Calculated properties

Rh3 Ru3 V2 [Pmmm] by r²SCAN => N(EF) 0.90 per eV per atom
NaAgGa2O4 [P-3m1] by r²SCAN => total magnetic moment per atom 0.00 μ_B/atom
cubic SrVO3 [Pm-3m], (110) surface, ending in half a plane of O over SrVO by r²SCAN => specific surface energy 1.31 J m-2
Y2Rh3GaSi4 [P-4m2] by r²SCAN => wavelength of the dip in reflectivity 550 nm, dip reflectance 40 %
Ba4 Fe1 O10 Ti2 [Cmce] by r2SCAN+U => mean Ba Bader volume 23.0 Å³, mean Fe Bader volume 6.7 Å³, mean Ti Bader volume 6.8 Å³, mean O Bader volume 13.6 Å³
Al1 As5 Ga2 In2 [R3m] by PBEsol => lowest zone-centre optic mode frequency (negative when imaginary) 33.76 cm⁻¹
LaY3C2S2 [R-3m], (01-12) surface by r²SCAN => specific surface energy 0.74 J m-2
Ge3 Ta3 Ti2 [P6₃/mcm], neutral Ti-on-Ta antisite defect (TiTa), relative to the pure elements, supercell of 32 atoms by PET-MAD-S 1.6 (machine-learned potential) (remark: doubtful: the cells may differ in a second way, such as a distortion that only some of them made, so their differences needn't come from the stated change) => defect formation energy -0.59 eV
Cu1 Sc1 Zn1 [P-62m] by r²SCAN => N(EF) 0.64 per eV per atom
titanium oxybromide (TiOBr) [Pmmn], absolute temperature 600 K by r2SCAN+U+rVV10 => lattice thermal conductivity along the a axis 5.0 W m⁻¹ K⁻¹, κ_lat (b axis) 7.0 W m⁻¹ K⁻¹, κ_lat (c axis) 0.67 W m⁻¹ K⁻¹
As1 In1 Se1 [Pnma] by GW (G0W0 from r2SCAN) => calculated minimum direct energy gap 1.46 eV, Z_VBM 0.76, CBM quasiparticle weight Z 0.78, calculated band-gap energy (incl. SOC) 1.43 eV, calculated minimum direct band gap with spin-orbit coupling 1.45 eV
Ba4AgCuO6 [Cmcm] by r²SCAN => static relative permittivity 15.8
Hf2 Mn7 [C2/m] by r²SCAN => total magnetic moment per atom 0.21 μ_B/atom
La2O2Se [P63/mmc] by r²SCAN => average volume per atom 20.9 A^3/atom [observed: La2O2Se (P-3m1): volume = 20.44 Å³/atom (diffraction)]
Ge3 Ni1 Sr1 [I4mm], substitutional Co impurity at the Ni site (CoNi), substituted fraction x = 1/5 by PBEsol => substitution energy E_sub 0.25 eV
cobalt(II) selenide (CoSe), two-dimensional (2D) nanosheet, 2L, θ = 180°, Se atop Co by LDA => near-Fermi-level density of states (DOS, window half-width ≈ 0.2 eV) 0.909 states/eV per atom, interlayer binding energy Eb of the two sheets 0.228 J m-2
Cr5 Mn3 O16 [Cm] by r2SCAN+U => occupation n_3d per Mn atom 4.8, mean energy of the filled manganese 3d states measured from the Fermi level -4.41 eV, occupation n_3d per Cr atom 3.9, mean energy of the filled chromium 3d states measured from the Fermi level -3.19 eV, occupation n_2p per O atom 4.8, mean energy of the filled oxygen 2p states measured from the Fermi level -3.54 eV
Ta2Nb3W [Cmmm] by r²SCAN => stiffness coefficient c11 263 GPa, stiffness coefficient c12 188 GPa, stiffness coefficient c13 161 GPa, stiffness coefficient c22 268 GPa, stiffness coefficient c23 156 GPa, stiffness coefficient c33 287 GPa
B2 S4 Sr1 [R-3], mobile electrons by HSE06+SOC => (PF/τ)_max (300 K) 17 ×10¹⁰ W/(m K² s), (PF/τ)_max (600 K) 25 ×10¹⁰ W/(m K² s), (PF/τ)_max (900 K) 27 ×10¹⁰ W/(m K² s)
Sb1 Sc2 Se1 [P4/mmm] by r²SCAN => lowest zone-centre optic mode frequency (negative when imaginary) 73.56 cm⁻¹
Br3 Ce2 N1 [I4₁/a] by r2SCAN+U => total magnetic moment per atom 0.00 μ_B/atom
Bi1 Sb1 Sr2 Zn1 [Cmc2₁] by r2SCAN+rVV10 and r2SCAN (remark: signs depend on the cell's orientation) => piezo constant e15 -0.04 C/m2, piezo constant e24 -0.28 C/m2, piezo constant e31 -0.14 C/m2, piezo constant e32 -0.54 C/m2, piezo constant e33 0.82 C/m2
tungsten dioxydichloride (WO₂Cl₂) [Pmc2₁], substitutional F impurity at the O site (FO), Wyckoff site 2a, x = 0, y = 0.49, z = 0.48 by r2SCAN+rVV10 with HSE06 band edges (remark: further charges may be stable; Its formation energy is below zero at every Fermi level, so either the crystal takes up this defect in bulk, or a competing phase that would limit it isn't listed) => emission linewidth at 300 K for hole capture by the 0 charge state 0.46 eV
Ca2 O1 Te1 [P4/nmm], holes by r2SCAN+SOC => Seebeck coefficient α for a doping density of 1e+18/cm³ at 600 K 630 μV/K, Seebeck coefficient α for a doping density of 1e+19/cm³ at 600 K 432 μV/K, Seebeck coefficient α for a doping density of 1e+20/cm³ at 600 K 237 μV/K, Seebeck coefficient α for a doping density of 1e+21/cm³ at 600 K 76 μV/K